crystal  symmetry  case  theory  result  measured
IrSn  P2_13  -  PBEsol  V/N 17.2 Å³/atom  IrSn (P63/mmc): volume = 19.05 Å³/atom (diffraction)
zinc-blende BP  F-43m  +1% uniaxial strain along [111]  TPSS  calculated smallest valence-to-conduction band gap at the same k-point 3.371 eV  BP (F-43m): smallest direct gap = 4.25 eV (film, photo- and electroreflectance)
Be2Pt  I4/mmm  -  r²SCAN  ΔE_f -0.33 eV per atom  -
AgAs2Cs2O7  Cm  -  r²SCAN  maximum local magnetic moment 0.43 Bohr magnetons  -
tellurium dioxide  P2_1/c  -  HSE06  calculated E_g^dir 3.72 eV; density 5.24 g/cm^3  TeO2 (alpha-TeO2 (paratellurite), P41212): smallest direct gap = 3.79 eV (powder, diffuse reflectance spectroscopy); TeO2 (paratellurite, P41212): density = 6 g/cm³ (293 K)
InMg2O6Sb  R3  -  r²SCAN  Fröhlich polaron coupling constant α_e of conduction-band electrons 1.38; large-polaron binding energy E_p (electrons) 104.0 meV; electronic dielectric constant used for the polaron calculation 3.71; total (electronic + ionic) dielectric constant used for polaron modeling 10.5; mean longitudinal optical phonon energy ħω_LO 74 meV  -
InN2Sc  P-4m2  uniaxial [001] strain of +1.2%  GW (G0W0@PBEsol)  calculated electronic band gap 2.09 eV  -
LiAgBr2  Pmn21  -  r²SCAN  ε(0) 5.5  -